First-principles data

Formula, Space group, Case, Theory, Remark, Result, measured
Pb2CuPuO8, C2/m, -, r2SCAN+U, -, net moment 0.00 μB per atom, -
CdGaON, Pca21, C replacing N, r2SCAN with HSE06 band edges, further charges may be stable, unpaired electrons (charge +1) 2; unpaired electrons (charge 0) 1; unpaired electrons (charge -1) 0.00, -
La4PTe2Se, P2/m, -, HSE06 hybrid DFT, -, lowest optical phonon at the zone centre (negative if imaginary) 65.87 cm⁻¹, -
1T-hafnium diselenide, P-3m1, -, DFT-LDA, -, volume 23.1 Å³ per atom, -
GeSi5N8, I-4, -, DD-RSH-CAM, -, theoretical smallest direct gap 6.306 eV, -
4H-SiC (0001) with a MgLa overlayer, -, -, r2SCAN meta-GGA, -, interface energy 0.99 J/m², -
Ca4Ag3AuP4, Imm2, -, r2SCAN meta-GGA, -, volume 20.8 Å³ per atom, -
KCaI2Br, P21/m, -, r2SCAN+rVV10 shifted to the HSE06 gap, -, onset of direct absorption at 1 per μm 5.29 eV; theoretical onset above band gap 0.50 eV; onset of direct absorption at 10 per μm 5.65 eV; direct absorption at 589 nm 0.00 per μm; efficiency of an ideal solar cell 0.5 μm thick by direct absorption 0.0 %, -
tetragonal yttrium oxyfluoride, -, -, HSE06 hybrid DFT, -, theoretical least direct gap 6.89 eV, YOF (R-3m): band gap 7.2 eV (powder)
Ba2AlBi2, Ibam, -, r2SCAN+rVV10, -, colour CIELAB (L*) 67; colour CIELAB (a*) 2; colour CIELAB (b*) -5; colour CIELAB (C*) 6, -
La5InAl2, I4/mcm, -, r2SCAN meta-GGA, -, field gradient's asymmetry (In) 0.00, -
LaTa3O9, C2/m, "N replacing O, site 8j at 0.01 0.24 0.77, in the growth that favours it most", r2SCAN with HSE06 band edges, further charges may be stable, formation energy with Fermi level in mid gap 2.21 eV, -
"silver(II,III) oxide", P21/c, -, r2SCAN meta-GGA, -, mean Bader charge (Ag) 1.14 e; mean Bader charge (O) -0.86 e, -
CaRhF6, P312, -, r2SCAN meta-GGA, -, shear modulus 16.6 GPa; Young's modulus 44.6 GPa; Poisson ratio 0.34; density 3.72 g/cm³; hydrostatic bulk modulus 44.4 GPa; universal anisotropy index 5.6, -
Ba2RhC2, P-3m1, -, r2SCAN meta-GGA, -, density 5.66 g/cm³; energy above competing phases -82 meV/atom; cohesive energy 5.23 eV/atom; states at Fermi level 0.81 per eV per atom, -
titanium trisulfide, P21/m, -, HSE06 + SOC, -, undoped conductivity over relaxation time (600 K) 0.00020 ×10¹⁸ per Ω m s; undoped conductivity over relaxation time (900 K) 0.011 ×10¹⁸ per Ω m s, -